Simulation summary

Mn1 O7 Sr3 Ti1 (Cmcm)
functional: r²SCAN+U
bulk modulus B0: 154 GPa

YCuW2O8 (P-1)
functional: r2SCAN
bulk modulus B0: 98 GPa

HoVO4 (I41/amd)
functional: optB88-vdW
bulk modulus B0: 141 GPa
experimental value: bulk modulus 143 GPa (powder, high-pressure X-ray diffraction in argon)

Ag2 Si1 (Fm-3m)
functional: r2SCAN
bulk modulus B0: 94 GPa

Cd2Ge3O8 (C2/m)
functional: r2SCAN
bulk modulus B0: 165 GPa

Fe3H (I-4m2)
functional: r2SCAN
bulk modulus B0: 167 GPa

As4 Ni4 V1 Zr2 (Pm)
functional: r2SCAN
bulk modulus B0: 139 GPa

C2 V1 Zr1 (R-3m)
functional: r2SCAN
bulk modulus B0: 265 GPa